{"formula": "Fe0.7Ni0.3B (Pnma, for Fe, 2 K)", "source": "measured", "ordered moment [μB]": 0.74}